Simulation summary

r²SCAN run on Ag₂GaBO₄ in I4̄, No. 82, at 300 K finished: median mean free path of heat carriers = 4.0 nm, median phonon group velocity (heat-carrying modes) = 1.9 km s⁻¹, median phonon scattering time for heat-carrying modes = 2.8 ps
AM05 run on Sn₂Si₄C₃Ge₃ in Pmm2, No. 25 (remark: doubtful: it includes the strain energy of another functional's geometry) finished: E_f = 0.39 eV per atom
PBEsol+DMFT run on lacunar spinel V₄GeSe₈ in F4̄3m, No. 216, (001) facet, 15.1 Å film finished: largest paramagnetic-state d-shell local moment at long times = 1.086 Bohr magnetons, maximum equal-time d-shell moment = 2.080 Bohr magnetons, quasi-particle mass in units of the bare band mass = 2.284
r²SCAN run on Ca₂Ag₅Zn₄ in Immm, No. 71 finished: C_abs/V of a small sphere in water (400–700 nm) = 23 μm²/μm³, C_abs/V of a small sphere in water (700–1350 nm) = 3.4 μm²/μm³
r²SCAN run on Ga3O3(AsO4) in R3m (remark: signs depend on the cell's orientation) finished: EO coefficient r22 = 1.48 pm/V, EO coefficient r13 = 1.35 pm/V, EO coefficient r51 = 0.78 pm/V, EO coefficient r33 = 0.41 pm/V
PET-OMAD-S (machine-learned potential) run on WAu₅ in Cmmm, No. 65 finished: lowest q = 0 optical phonon frequency ν_opt (minus sign if imaginary) = 56.97 cm⁻¹
r2SCAN+rVV10 run on Co₂TaTe₆ in C2/m, No. 12 finished: net magnetization = 0.00 μ_B/atom
r²SCAN run on BiZn₂ScO₆ in R3, No. 146 finished: bandgap pressure coefficient αP = 18.6 meV/GPa, computed band gap volume deformation potential = -3.08 eV, computed volume deformation potential of the minimum direct band gap = -3.08 eV, bulk modulus of elasticity = 166 GPa
r²SCAN run on GaAsO₄ in P2₁/c, No. 14 finished: cell volume per atom = 12.0 Å³ per atom [experiment: GaAsO4 (P3121): volume 13.61 Å³/atom (173 K, diffraction)]
r2SCAN+U run on MnHfSnO₆ in P4₂nm, No. 102 finished: average self-force constant of Mn = 420 N/m, average self-force constant of Hf = 341 N/m, average self-force constant of Sn = 398 N/m, average self-force constant of O = 230 N/m
r2SCAN+rVV10 run on NdFeRu in Imma, No. 74, (001) facet finished: electron work function = 3.21 eV
PET-OMat-S (machine-learned potential) run on B20 RuGe finished: cell volume per atom = 14.6 Å³ per atom
SOGGA11-X run on antiperovskite Sr₃SnO, +4.5% shear strain between [110] and [001] finished: computed E_gap = 1.46 eV
HSE12s run on CsYSnCl6 in P312, (11-20) surface, 14.3 Å film finished: valence band maximum below the vacuum level = 6.92 eV
r²SCAN run on E-phase TiNiSi finished: Ti-projected mean phonon frequency = 243 cm⁻¹, Ni-projected mean phonon frequency = 214 cm⁻¹, Si-projected mean phonon frequency = 358 cm⁻¹
r²SCAN run on NdPtPb in P6̄2m, No. 189 finished: E_f = -0.97 eV per atom
r2SCAN+rVV10 shifted to the HSE06 gap run on Li₂HfBr₆ in P3̄1c, No. 163 finished: refractive index at 589 nm (E ⊥ c) = 2.02, RI at 589 nm (along c) = 2.01
GGA-PBEsol run on Lu₂PdAg in P4/mmm, No. 123 finished: N(E) within ~0.2 eV of EF = 0.656 states/eV per atom, Fermi-surface average of vF = 5.830 10⁵ m/s, Hill-averaged shear modulus GH = 33.97 GPa, modulus of elasticity (Hill average) = 91.17 GPa, elastic tensor component C11 = 130.9 GPa, elastic tensor component C12 = 80.26 GPa
r2SCAN+rVV10 run on Tb2CBrCl in P3m1 finished: effective mass of conduction electrons within the a–b plane = 0.34 mₑ, electron effective mass along the c axis = 2.1 mₑ
r²SCAN run on half-Heusler TiRhSb, (100) facet finished: surface energy σ = 1.81 J/m2
GGA-PBEsol run on MgY₃N in Pm3̄m, No. 221, -3% biaxial strain in the (001) plane (remark: doubtful: the average over energy may be far from the value at the Fermi level itself, and can even change the other way) finished: N(E) within ~0.2 eV of EF = 0.999 states/eV per atom
r2SCAN+rVV10 run on a-Ge₂₈Sb₅Se₄₃Te₂₄ (remark: a learned potential made the glass; this method failed its lab check; its conductivities tend to be low) finished: thermal conductivity (Allen-Feldman, 600 K) = 0.139 W/m-K
r2SCAN+rVV10 with HSE06 band edges run on Cu(100)/SnS monolayer contact (remark: this method failed a lab check: a barrier's change between two contacts, against spectra) finished: electron Schottky barrier = 0.760 eV, hole Schottky barrier = 1.38 eV
r²SCAN run on Ca3In2Ga4 in C2/m finished: ħω_p = 3.25 eV, root-mean-square Fermi velocity = 5.06 ×10⁵ m/s, ρ0λ product = 25.2 ×10⁻¹⁶ Ω m², ωp,min = 2.43 eV, ħω_p (max) = 3.70 eV, ρ0λ along the best axis = 20.0 ×10⁻¹⁶ Ω m²